Computed values

| Crystal | Space group | Case | experiment | Method | Remark | Result |
|---|---|---|---|---|---|---|
| Ti3Al4C6 | R-3m | - | - | r2SCAN | - | interband ε2 averaged over 800–2500 nm 15 |
| Rb3CaMg2F9 | P-3m1 | - | - | r2SCAN | - | heat of formation -3.61 eV per atom |
| beta-Li3PO4 | Pmn21 | -1% uniaxial strain along [100] | unstrained Li3PO4 (Pmn21): volume = 9.72 Å³/atom (diffraction) | mBEEF | - | atomic volume 9.4 Å³/atom |
| Y2Mo3Ge4 | P21/c | - | - | r2SCAN | - | computed band gap 0.00 eV |
| BaCr5Se8 | C2/m | - | - | r2SCAN | metallic, and in good metals electrons carry most of the heat | bulk-to-shear modulus ratio 1.91; vl 4.32 km s⁻¹; transverse wave speed cT 2.40 km s⁻¹; mean sound velocity vm 2.67 km s⁻¹; Debye characteristic temperature 285 K; minimum lattice thermal conductivity κ_min 0.65 W/(m·K) |
| TaV3Si2C2 | P3m1 | on the lattice of TaV3Ga2C2 | - | r2SCAN | - | mean density of states in a window of roughly ±0.2 eV centred on EF 0.695 states/eV per atom |
| Co2Si3 | P-3m1 | - | - | r2SCAN | - | Co 3d orbital occupancy per atom 8.1; occupied Co 3d band center relative to the Fermi level -3.01 eV; Si 3p orbital occupancy per atom 2.8; occupied Si 3p band center relative to the Fermi level -5.86 eV |
| Na2Cu2TeO6 | C2/m | - | - | r2SCAN+U | - | distance to the convex hull 0.0 meV/atom; mass per unit volume 4.90 g/cc; formation energy with SOC -1.361 eV per atom |
| FrRbCu2Te2 | Cm | (010) facet, 6.5 Å thin film | - | PBEsol | - | E_vac − E_CBM 2.35 eV |
| NbCo8 | I4/mmm | - | - | r2SCAN | - | main component Vzz of the EFG tensor at Nb -2.64 ×10²¹ V/m²; (Vxx − Vyy)/Vzz at the Nb site 0.00; size of the Nb NMR quadrupolar coupling CQ 20.5 MHz; maximum niobium nuclear quadrupole resonance (NQR) frequency 3.41 MHz |
| LiTlUSe3 | Cmcm | - | - | r2SCAN+rVV10 shifted to the HSE06 gap | - | computed onset–gap separation (E_onset − E_gap) 0.14 eV; absorption coefficient at 589 nm from direct transitions 0.00 per μm; ideal solar conversion efficiency of a 0.5 micron thick PV cell without phonon-assisted absorption 15.0 % |
| Hf6FeSi2 | P-62m | - | - | r2SCAN | - | shortest Hf–Fe distance 2.57 Å; shortest Hf–Si distance 2.81 Å |
| zirconia | P4_2/nmc | - | highest zone-centre phonon = 648 cm⁻¹ (tetragonal, powder, Raman spectroscopy) | r2SCAN+D3(BJ) | without LO-TO splitting | top zone-centre optical mode 656 cm⁻¹ |
| Zr3Ta3Si2Ge | P-62m | - | - | PET-OMAD-S (machine-learned potential) | - | Debye temperature derived from elastic moduli 345.8 K |
| BaSr2Sn3O9 | C2 | - | - | r2SCAN | - | magnetic moment 0.00 μB/atom |
| Ca14Ac7P6NI28 | P3 | - | - | an estimate of Ce³⁺'s light (r2SCAN+U ΔSCF and a learned potential's force constants) | - | estimated Ce³⁺ Stokes shift 0.40 eV; estimated spectral width of each of the two luminescence bands of trivalent cerium at 300 K 264 meV |
| BaZrAs | P4/nmm | - | - | r2SCAN+rVV10 | - | electronic DOS at the Fermi energy 0.42 per eV per atom |
| KPbMnBr5 | C2/c | - | - | r2SCAN+U+rVV10 | - | electron density-of-states effective mass 2.9 mₑ; effective DOS Nc (T = 300 K) 1.3e+20 cm⁻³; energy of the next same-spin conduction band above the lowest conduction band 0.10 eV; effective mass of holes 2.0 mₑ; hole density-of-states effective mass 3.3 mₑ; valence band effective density of states Nv at 300 K 1.5e+20 cm⁻³ |
| Co2NiSb6 | P-31m | - | - | r2SCAN | - | reflectivity for light of wavelength 450 nm 63 %; reflectivity for light of wavelength 550 nm 62 %; reflectivity for light of wavelength 633 nm 63 %; reflectivity for light of wavelength 650 nm 63 % |
| RhPSe | P2_13 | - | - | r2SCAN+rVV10 | - | atomic volume 16.3 Å³/atom |
| Rb2Sb4S7 | P2_1/c | - | - | r2SCAN+rVV10 | - | b-axis hole effective mass 0.94 mₑ; hole eff. mass (17° from c) 1.4 mₑ; effective hole mass along a direction tilted 17° from the normal to the b–c plane 1.9 mₑ |
| ordered Cd0.2Zn0.8S0.4Te0.6 | R3m | - | - | PBEsol | - | frequency of the lowest Γ-point optical mode (negative values denote imaginary frequencies) 27.76 cm⁻¹ |
| MgMn4O8 | Imm2 | - | - | r2SCAN+U | - | μ0M 0.49 T |
| Ba3Sn2 | P4_32_12 | N_Sn | - | HSE06 | - | (+/-) charge transition level above the VBM 0.53 eV; (+/-) charge transition level below the CBM 0.22 eV |
| Nb3V8Sn | P3m1 | - | - | r2SCAN | - | volume-normalized absorption cross section of a small nanosphere in water (400–700 nm) 10 μm²/μm³; volume-normalized absorption cross section of a small nanosphere in water (700–1350 nm) 3.6 μm²/μm³ |
| Sr4Hf3SnO12 | P-1 | - | - | HSE06 | - | computed band gap including spin-orbit coupling 5.93 eV |
| ZrIr2/diamond(110) | - | - | - | r2SCAN | - | interfacial energy σ 4.36 J/m2 |
| Ca2Sn3 | Cmce | - | - | r2SCAN | - | bare intraband plasma frequency ħω_p 4.29 eV; minimum unscreened ħω_p over polarizations 2.23 eV; lowest plasmon frequency 11.99 eV; localized surface plasmon resonance quality factor −ε1/ε2 at 633 nm 0.05; solar absorptivity of the opaque material 42 %; visible transmittance T_vis at a film thickness of 10 nm 27 % |
| cubic Co2MnSi(110)/cubic SiGe(110) junction | - | - | - | r2SCAN+rVV10 | - | shortest film–substrate distance 2.22 Å; interfacial dipole energy -0.01 eV |
| Ba2Zn2O2TeSe | P3m1 | - | - | r2SCAN | - | highest phonon frequency ω_max 586 cm⁻¹; frequency of the uppermost LO branch as q → 0 586 cm⁻¹; mean vibrational frequency 178 cm⁻¹; equivalent Debye temperature for the first phonon frequency moment 341 K; largest phonon band gap 141 cm⁻¹; vibrational zero-point energy 33.1 meV/atom |
| magnesium acetylide | P4_2/mnm | biaxially strained by -0.5% in the (001) plane | - | r2SCAN | - | E_strain 0.454 meV/atom; ⟨σ∥⟩ (tension positive) -1.179 GPa |
| cubic aluminum nitride | F-43m | - | AlN (P63mc): volume = 10.43 Å³/atom (diffraction) | HSE06+D3 | - | atomic volume 10.2 Å³/atom |